r²SCAN+D4 gives (SBr2Cl)(SO3Br) (space group P-1) an enthalpy of formation of -0.56 eV atom⁻¹. r2SCAN gives KCu4Sb2 (space group R-3m) an enthalpy of formation of -0.17 eV atom⁻¹. r2SCAN predicts that AgZrF6 (space group P-1) has an enthalpy of formation of -2.96 eV atom⁻¹. PBEsol gives Hf3TiC4 (space group Pm-3m) an enthalpy of formation of -0.96 eV atom⁻¹. r2SCAN predicts that Co2NiBe2B (space group Cmcm) has an enthalpy of formation of -0.24 eV atom⁻¹. LAK gives half-Heusler LuNiSb an enthalpy of formation of -0.83 eV atom⁻¹. r2SCAN predicts that Na2NiSnO4 (space group P2/m) has an enthalpy of formation of -1.72 eV atom⁻¹. r²SCAN+rVV10 gives GdBi3O6 (space group C2/m) an enthalpy of formation of -1.90 eV atom⁻¹. r2SCAN gives Li4Y3Ge4 (space group Immm) an enthalpy of formation of -0.75 eV atom⁻¹. r2SCAN gives Li15Cu8Sn6 (space group R-3m) an enthalpy of formation of -0.26 eV atom⁻¹. PBE gives antiperovskite La3AlC an enthalpy of formation of -0.18 eV atom⁻¹. r²SCAN+rVV10 predicts that Cu3Au-type PtCu3 has an enthalpy of formation of -0.15 eV atom⁻¹. Experimentally, it has a formation enthalpy of -43.19 kJ/mol, or -0.1119 eV/atom (powder, direct synthesis calorimetry). PBE predicts that Ge3Si (space group P-4m2) has an enthalpy of formation of 0.02 eV atom⁻¹. PBE predicts that BaAlGeH (space group P3m1) has an enthalpy of formation of -0.53 eV atom⁻¹. r2SCAN predicts that BeReN2 (space group P6_3mc) has an enthalpy of formation of -0.37 eV atom⁻¹. PBEsol gives SrMgHfTiO6 (space group Pmm2) an enthalpy of formation of -3.12 eV atom⁻¹.